Calculated properties

Task: estimate the r²SCAN+rVV10 result for TlGeS₂ (Pnma, No. 62).
Answer: calculated band gap 1.7 eV

Q: What does DSH give for C₃BrN (P2₁/m, No. 11)?
A: The calculated band gap is 6.5 eV.

Q: What does r²SCAN+SOC give for AlMo₂ (Fmmm, No. 69)?
A: The calculated band gap is 0.0 eV.

Task: estimate the HSE06 result for ScMg₂AgS₄ (I4/mmm, No. 139).
Answer: calculated band gap 1.0 eV

Q: What does HSE06 give for VAuGa (C2/m)?
A: The calculated band gap is 0.0 eV.

Q: What does LDA give for Pd₂LaMg (R-3m, No. 166)?
A: The calculated band gap is 0.0 eV.

Task: estimate the HSE06 result for AgCaF₅ (P-1, No. 2).
Answer: calculated band gap 2.2 eV

Task: estimate the HSE06 result for WPb₂O₅ (P2₁/c, No. 14).
Answer: calculated band gap 3.9 eV
Measurements on WPb2O5 (C2/m) find an optical gap of 3.9 eV (at an unstated temperature, by ultraviolet and visible reflectance, on a powder).

Task: estimate the r2SCAN result for Au7Zn2 (P-31m).
Answer: calculated band gap 0.0 eV

Task: estimate the HSE06 result for Pb₂FeMn₃F₁₂ (C2, No. 5) (remark: doubtful: the k-points may have missed a band edge, or a crossing of bands).
Answer: calculated band gap 3.5 eV

Q: What does vdW-DF-cx give for CuAuBa₂P₂ (P-6m2, No. 187)?
A: The calculated band gap is 0.0 eV.

Task: estimate the optB88-vdW result for AgZn (Fd-3m, No. 227).
Answer: calculated band gap 0.0 eV
In the lab, AgZn (phase not stated) shows a band gap of 0 eV (metallic, no gap).

Q: What does PBEsol give for Sr₃Na₃P₂Sb (P-62m, No. 189)?
A: The calculated band gap is 0.9 eV.

Task: estimate the GW (G0W0 from r²SCAN) result for AlZn₂AgTe₄ (I-42m, No. 121).
Answer: calculated band gap 2.3 eV

Task: estimate the HSE06 result for Rb₄OCl (C2/c, No. 15).
Answer: calculated band gap 0.0 eV

Task: estimate the HSE06 result for MgGe₄Te₅ (I4, No. 79).
Answer: calculated band gap 0.6 eV

Q: What does HSE06 give for an Al₂AgZr₂(100) slab (P4/mbm, No. 127) (13.2 Å slab)?
A: The calculated band gap is 0.0 eV.

Task: estimate the r2SCAN result for SrZrGeO5 (C2/c).
Answer: calculated band gap 4.3 eV

Task: estimate the HSE06 result for C29H35NO6 (P1).
Answer: calculated band gap 4.1 eV

Task: estimate the r²SCAN+D3(BJ) result for Sn₂PtPdS₈ (P-1, No. 2).
Answer: calculated band gap 0.7 eV

Task: estimate the r2SCAN result for AgNi₃Sb₈ (R-3, No. 148).
Answer: calculated band gap 0.0 eV

Q: What does r2SCAN give for a CdK₂CsF₅(010) slab (Immm, No. 71) (9.6 Å slab)?
A: The calculated band gap is 4.0 eV.

Q: What does DD-RSH-CAM with spin-orbit coupling give for PtCaO₃ (Cmcm, No. 63)?
A: The calculated band gap is 3.9 eV.

Task: estimate the HSE06+D3(BJ) result for Ag₂HOCl (P4mm, No. 99).
Answer: calculated band gap 1.3 eV

Q: What does r²SCAN+rVV10 give for AgCs₆I₅ (C2/m, No. 12)?
A: The calculated band gap is 2.8 eV.

Task: estimate the PBEsol result for a CuTiB(001) slab (Cmcm, No. 63) (7.5 Å slab).
Answer: calculated band gap 0.0 eV

Q: What does HISS give for a MgBaS₂(001) slab (Pnma, No. 62) (20.7 Å slab)?
A: The calculated band gap is 3.6 eV.

Q: What does HSE06 give for Sc₂Ba₃O₆ (I4/mmm, No. 139)?
A: The calculated band gap is 3.4 eV.

Q: What does HSE06 give for CdNi₂Sc₃ (P4/mmm, No. 123)?
A: The calculated band gap is 0.0 eV.

Task: estimate the r2SCAN result for Bi₂Rh₃As (Cmc2₁, No. 36).
Answer: calculated band gap 0.0 eV

Task: estimate the HSE06 result for CoLiP₂O₇ (P1, No. 1).
Answer: calculated band gap 3.0 eV

Task: estimate the r2SCAN result for Ga₂VZr (Pnma, No. 62).
Answer: calculated band gap 0.0 eV